First-principles data

Compound; Space group; Theory; Result; lab value
tin (Sn); P6₃/mmc, hexagonal; PET-OMAD-S (machine-learned potential); "C44 15.55 GPa; Poisson's ratio (Hill) 0.316; HV (empirical estimate) 2.623 GPa; longitudinal wave speed cL in a polycrystal 3.373 km s⁻¹; polycrystalline transverse sound velocity 1.751 km s⁻¹; Debye temperature (elastic) 178.7 K"; "Sn (I41/amd): Poisson's ratio = 0.36, transverse speed of sound = 1.67 km/s (298 K), Debye temperature = 199 K (calorimetric, limit T to 0 K); Sn (body-centred tetragonal, I41/amd): Vickers hardness = 5.2 kgf/mm²; Sn (tetragonal, I41/amd): longitudinal speed of sound = 3293 m/s (polycrystal)"
greenockite (cadmium sulphide); -; PBEsol; "C44 15.06 GPa; Poisson's ratio (Hill) 0.371; longitudinal wave speed cL in a polycrystal 4.168 km s⁻¹; polycrystalline transverse sound velocity 1.890 km s⁻¹; Debye temperature (elastic) 217.8 K"; C44 = 14.7 GPa (hexagonal, single crystal, 293 K, ultrasonic), Poisson's ratio = 0.38 (hexagonal, polycrystal, 293 K), longitudinal speed of sound = 4500 m/s (hexagonal, point group 6mm, single crystal, extensional mode), transverse speed of sound = 1.76 km/s, Debye temperature = 220 K (wurtzite)